DFT results

cubic BaF2 (space group Fm-3m), at 8 GPa / DFT (LDA) / calculated minimum direct energy gap 7.209 eV; vs expt.: BaF2 (Fm-3m) at ambient pressure: smallest direct gap = 11.0 eV (far-UV reflectance)
trigonal Cd2CaAs2 (space group P-3m1, No. 164), cell parameters taken from CaZn2As2 / DFT-PBE / calculated minimum direct energy gap 0.534 eV
hexagonal ZnTe (space group P6_3mc, No. 186) / DFT-PBEsol / calculated minimum direct energy gap 1.266 eV; vs expt.: ZnTe (P63mc): band gap = 2.3 eV (nanostructure, micro-photoluminescence of single nanowires at room temperature)
trigonal Al3YN4 (space group P3m1, No. 156) / DFT-PBEsol / calculated minimum direct energy gap 2.594 eV
rhombohedral AuSbSSe (space group R3m, No. 160) / DFT-PBE / calculated minimum direct energy gap 1.436 eV
tetragonal SnTiS4 (space group I-4, No. 82), cell parameters taken from ZrSnS4 / DFT-PBE (remark: doubtful: it relaxed to a cell whose proportions differ from the given one's by over 8%) / calculated minimum direct energy gap 1.049 eV
Ruddlesden–Popper Nb2SrLi2O7 (space group Cmcm, No. 63), biaxially strained by -1.5% in the (001) plane / HSE06@PBE / calculated minimum direct energy gap 3.716 eV
monoclinic CaBa2B2O6 (space group C2/m, No. 12) / PBE+D4 / calculated minimum direct energy gap 4.213 eV